Computed values

## CoMo11 (space group No. 71)
MACE-MPA-0 (machine-learned potential) results
mean atomic volume: 15.4 Å^3/atom

## Ni6CuZnN2 (space group No. 221)
DFT-r2SCAN results
mean atomic volume: 10.2 Å^3/atom

## Sr2Bi2O2Se3 (space group No. 12), -1.5% biaxial strain in the (001) plane
DFT-HSE06 results
mean atomic volume: 24.3 Å^3/atom
observed: unstrained Sr2Bi2O2Se3 (P21/c): volume = 24.33 Å³/atom (295 K, diffraction)

## rock-salt MnO (space group No. 225)
optB86b-vdW results
mean atomic volume: 10.6 Å^3/atom
observed: volume = 10.99 Å³/atom (diffraction)

## Sr3Ca2Rh2 (space group C2/m)
DFT-r2SCAN results
mean atomic volume: 32.3 Å^3/atom

## ScHfCo4 (space group No. 216)
DFT-r2SCAN results
mean atomic volume: 13.6 Å^3/atom

## CaCu4In (space group No. 216), at 6 GPa
DFT-r2SCAN results
mean atomic volume: 14.7 Å^3/atom

## CsEuMgSe3 (space group No. 63)
r²SCAN+rVV10 results
mean atomic volume: 32.2 Å^3/atom